Compound  Space group  Method  Remark  Result
KPu2O7  Pm, No. 6  r²SCAN+U  -  energy above hull 186 meV/atom; density 5.73 g/cm³
RbCuZnSe2  Cmme, No. 67  r²SCAN+rVV10  -  energy above hull 49 meV/atom; cohesive energy 3.22 eV/atom; density 4.92 g/cm³
Ca3Ga2Ge3O12  Ia-3d  r2SCAN  -  energy above hull 0.0 meV/atom; cohesive energy 5.35 eV/atom; density 4.83 g/cm³
C24H20BrNO3  P1, No. 1  r²SCAN+rVV10  -  energy above hull 223 meV/atom; cohesive energy 5.14 eV/atom; density 1.53 g/cm³
K3SnF7  Cm, No. 8  r2SCAN  -  energy above hull 33 meV/atom; cohesive energy 4.03 eV/atom; density 3.27 g/cm³; formation energy with spin-orbit coupling -2.942 eV/atom
MgPu2Cl6  C2/m, No. 12  r²SCAN+rVV10  -  energy above hull 118 meV/atom; cohesive energy 4.10 eV/atom; density 5.11 g/cm³; formation energy with spin-orbit coupling -2.158 eV/atom
Cu2CdSnSeS3  Cm, No. 8  r2SCAN  -  energy above hull 17 meV/atom; cohesive energy 3.44 eV/atom; density 5.04 g/cm³; formation energy with spin-orbit coupling -0.504 eV/atom
Ba7Ti2Nb4O21  R-3m  r2SCAN  -  energy above hull 1 meV/atom; cohesive energy 6.47 eV/atom; density 6.14 g/cm³
Co3VSe4  R3m, No. 160  r2SCAN  -  energy above hull 33 meV/atom; cohesive energy 4.10 eV/atom; density 5.41 g/cm³
RbHoP4O12  P21/c  r2SCAN  4f levels left out  energy above hull 0.0 meV/atom; density 3.94 g/cm³
Ba4Ti11O26  P1  r2SCAN  -  energy above hull 23 meV/atom; cohesive energy 6.63 eV/atom; density 4.64 g/cm³
CeSe4Cl6  P-1  r²SCAN+rVV10  -  energy above hull 30 meV/atom; cohesive energy 3.25 eV/atom; density 3.45 g/cm³
C24H24O18Yb2  P-1, No. 2  r²SCAN+rVV10  -  energy above hull 126 meV/atom; cohesive energy 5.18 eV/atom; density 2.38 g/cm³; formation energy with spin-orbit coupling -0.815 eV/atom
FeO3  C2/m, No. 12  r²SCAN+U+rVV10  -  energy above hull 288 meV/atom; density 3.20 g/cm³
LaC2AtO6  C2/c, No. 15  r2SCAN  -  energy above hull 43 meV/atom; density 5.05 g/cm³; formation energy with spin-orbit coupling -1.917 eV/atom
C12H15ClN2OS  P-1, No. 2  r²SCAN+rVV10  -  energy above hull 219 meV/atom; cohesive energy 4.64 eV/atom; density 1.39 g/cm³
CaMn3O(PO4)3  P21/m, No. 11  r²SCAN+U  -  energy above hull 3 meV/atom; density 3.61 g/cm³
Cu2ZnO3  Pmmn  r²SCAN+U  -  energy above hull 52 meV/atom; density 6.54 g/cm³
K2TlAsF6  P1, No. 1  r2SCAN  -  energy above hull 63 meV/atom; cohesive energy 3.66 eV/atom; density 4.11 g/cm³; formation energy with spin-orbit coupling -2.452 eV/atom
Na2TlVCl6  P1, No. 1  r²SCAN+U+rVV10  -  energy above hull 50 meV/atom; density 3.36 g/cm³; formation energy with spin-orbit coupling -1.618 eV/atom
CsIn2VCl6  P21/c, No. 14  r²SCAN+U+rVV10  -  energy above hull 106 meV/atom; density 3.63 g/cm³
Ba3GeSe4  Pmn21, No. 31  r²SCAN+rVV10  -  energy above hull 90 meV/atom; cohesive energy 4.50 eV/atom; density 4.86 g/cm³
Ba6Ge2F  P21/c  r2SCAN  -  energy above hull 87 meV/atom; cohesive energy 3.35 eV/atom; density 4.63 g/cm³
Na2Zn3Cl8  R-3m  r2SCAN  -  energy above hull 44 meV/atom; cohesive energy 2.87 eV/atom; density 2.98 g/cm³
U2O2Te  I4/mmm, No. 139  r2SCAN  One compound that might be among its lowest competing phases, U17O31 (from the Materials Project, space group Cm, with 48 atoms in its primitive cell), went uncalculated, so the energy above the hull may be too low  energy above hull 0.0 meV/atom
CsTl2CaCl5  Immm  r²SCAN+rVV10  -  energy above hull 55 meV/atom; cohesive energy 3.56 eV/atom; density 4.24 g/cm³; formation energy with spin-orbit coupling -1.939 eV/atom
ZnMn3O10  P-1, No. 2  r²SCAN+U+rVV10  -  energy above hull 76 meV/atom; density 3.66 g/cm³
RbCuPdSe5  P21/m, No. 11  r2SCAN  -  energy above hull 0.0 meV/atom; cohesive energy 3.18 eV/atom; density 5.21 g/cm³
CuScSnS3  Pnma  r2SCAN  -  energy above hull 52 meV/atom; cohesive energy 4.45 eV/atom; density 4.55 g/cm³; formation energy with spin-orbit coupling -1.101 eV/atom
Cd2MnSbO6  C2/m, No. 12  r²SCAN+U  -  energy above hull 34 meV/atom; density 7.05 g/cm³; formation energy with spin-orbit coupling -1.644 eV/atom
CaAmO(BO3)  Pnma, No. 62  r2SCAN  -  energy above hull 10 meV/atom; cohesive energy 6.26 eV/atom; density 6.19 g/cm³; formation energy with spin-orbit coupling -3.147 eV/atom
Cs3Rb2NaCl6  C2/m, No. 12  r²SCAN+rVV10  -  energy above hull 53 meV/atom; cohesive energy 3.32 eV/atom; density 3.15 g/cm³